{"formula": "SrCd2Sb2", "sg": "P-3m1", "xc": "PBEsol", "lattice constant a [Å]": 4.710, "lattice constant c [Å]": 7.739, "density [g/cm³]": 6.209, "mean distance to the nearest neighbour [Å]": 2.962, "observed": "a = 4.709, c = 7.822 Å (diffraction)"}
{"formula": "zinc-blende gallium phosphide", "sg": "F-43m", "case": "under 4 GPa", "xc": "LDA", "electron effective mass [m_e]": 0.31, "observed": "GaP (F-43m) at ambient pressure: electron mass = 0.34 m_e (minimum on [100] axis, liquid-helium temperature)"}
{"formula": "Si with 5% Ge, doped with 10^15.4 cm⁻³ B, grown at 700 °C", "xc": "VASP (PBEsol with hybrid band edges)", "log10 of the holes per cm³": 15.40, "supersaturation [eV]": -0.783}
{"formula": "ordered InP0.5Sb0.5", "sg": "P-4m2", "xc": "PBEsol", "theoretical band gap [eV]": 0.0}
{"formula": "LaNiP", "sg": "P63/mmc", "xc": "r2SCAN", "density [g/cm³]": 6.61, "energy above competing phases [meV/atom]": -62, "cohesive energy [eV/atom]": 5.27, "states at Fermi level [per eV per atom]": 0.37}
{"formula": "crystal of silicon grown at 1000 °C with gallium impurities at a density of 10^19 cm⁻³", "xc": "VASP (PBEsol with hybrid band edges)", "log10 of the holes per cm³": 19.00, "acceptor level [eV]": 0.0431, "log10 of the compensating charge per cm³": 13.07, "log10 of the solubility per cm³": 19.69, "supersaturation [eV]": -0.308}
{"formula": "ordered GaSe0.5S0.5", "sg": "P6_3mc", "case": "2D form, layer count 4", "xc": "PBE+D3(BJ)", "cleavage energy [J/m2]": 0.3}
{"formula": "RhCuAl2", "sg": "P3m1", "xc": "r2SCAN", "lowest optical phonon at the zone centre (negative if imaginary) [cm⁻¹]": 91.88}